DFT results

According to r²SCAN, monoclinic Pt5NiSi6 (C2/m) (remark: doubtful: it includes the strain energy of another functional's geometry) has a formation energy of -0.46 eV per atom.
According to r²SCAN, Y2AuAl (Amm2) has a plasma frequency of 3.21 eV, a rms Fermi velocity of 3.77 ×10⁵ m/s, a resistivity times mean free path of 18.8 ×10⁻¹⁶ Ω m², a lowest plasma frequency of 2.14 eV, a highest plasma frequency of 4.54 eV and a resistivity times mean free path along best axis of 10.3 ×10⁻¹⁶ Ω m².
At the r²SCAN level, TiFeRhAl (F-43m) shows a bulk over shear modulus of 1.58, a longitudinal sound speed of 7.25 km/s, a transverse sound speed of 4.25 km/s, a mean sound speed of 4.71 km/s, a Debye temperature of 597 K and a minimum lattice thermal conductivity of 1.6 W/(m K).
According to r2SCAN+rVV10 with HSE06 band edges, antisite Te on the As sublattice in rhombohedral ZnInAsTe (R3m) (in the growth environment that most promotes this defect) has a formation energy with Fermi level in mid gap of 0.09 eV.
According to r²SCAN, YMgAg (P-62m) has a resistivity at 300 K (a) of 46 μΩ cm and a resistivity at 300 K (c) of 23 μΩ cm.
According to r²SCAN, tetragonal MgAgAu2 (I4/mmm) (remark: metallic, and in good metals electrons carry most of the heat) has an electronic thermal conductivity by Wiedemann Franz at 300 K of 170 W/(m K), a bulk over shear modulus of 3.82, a longitudinal sound speed of 3.46 km/s, a transverse sound speed of 1.52 km/s, a mean sound speed of 1.72 km/s, a Debye temperature of 198 K and a minimum lattice thermal conductivity of 0.54 W/(m K).
According to r²SCAN, monoclinic Mg4MnSe5 (C2/m) has an energy above hull of 22 meV/atom, a cohesive energy of 3.62 eV/atom and a density of 4.45 g/cm³.
At the r²SCAN level, orthorhombic SrSnO3 (Pnma) (at T = 300 K) shows a lattice thermal conductivity of 4.9 W/(m K), an isotopically pure lattice thermal conductivity of 4.9 W/(m K), a lattice thermal conductivity in 100 nm grains of 3.5 W/(m K), a lattice thermal diffusivity of 1.9 mm²/s, an isochoric heat capacity of 2.53 MJ/(m³ K) and a heat capacity weighted anharmonic linewidth percent of frequency of 2.7. Experiment gives it a thermal conductivity of 4.5 W/(m K) (polycrystal, 295 K).
At the r2SCAN+rVV10 with HSE06 band edges level, monolayer PdSe2 on Ti(10-10) (remark: the sheet didn't stay whole; this method failed a lab check: a barrier's change between two contacts, against spectra) shows an electron barrier of 1.294 eV and a hole barrier of 0.951 eV.
According to r2SCAN+SOC, rhombohedral CuGaTe2 (R3m) (remark: The undoped crystal's own electrons and holes change the coefficient by 10 μV/K or more up to 10²⁰ per cm³ at 300 K, up to 10²¹ at 600 K and up to 10²¹ at 900 K, and the second set's often at heavier doping and lower temperature too. Those values, of which some even have their sign reversed, hang on the overlap, and on giving electrons and holes the same relaxation time. r2SCAN can close a real gap. HSE06 gives these bands no gap) has a undoped conductivity over relaxation time (300 K) of 34 ×10¹⁸ per Ω m s, a undoped conductivity over relaxation time (600 K) of 39 ×10¹⁸ per Ω m s and a undoped conductivity over relaxation time (900 K) of 45 ×10¹⁸ per Ω m s.
At the r²SCAN level, rhombohedral BaB2GeO6 (R-3) shows a mean electron effective mass of 1.20 electron masses.
According to r2SCAN with HSE06's shift, amorphous aluminum phosphorus oxide (Al0.74P0.26O1.76) (remark: a learned potential made the glass) has a computed Tauc gap of 6.325 eV and a refractive index at 633 nm of 1.606.
At the r²SCAN level, rhombohedral Rh2Au2Zn3 (R-3m) shows an interband ε2 (3 eV) of 11 and an interband ε2 (5 eV) of 5.7.
At the GGA-PBEsol level, orthorhombic KRbAg2O4 (Amm2) (at a pressure of 7.5 GPa) (remark: doubtful) shows a mean electronic relative permittivity of 4.963 and a long-wavelength refractive index (mean over directions) of 2.228.
At the r2SCAN+U+rVV10 level, monoclinic CsCoRhCl6 (C2) shows a nearest neighbours (Rh–Cl) of 2.35 Å, a nearest neighbours (Co–Cl) of 2.44 Å and a nearest neighbours (Cs–Cl) of 3.40 Å.
At the r²SCAN level, Mn4Zn3GaSi4 (Amm2) shows a formation energy of -0.12 eV per atom.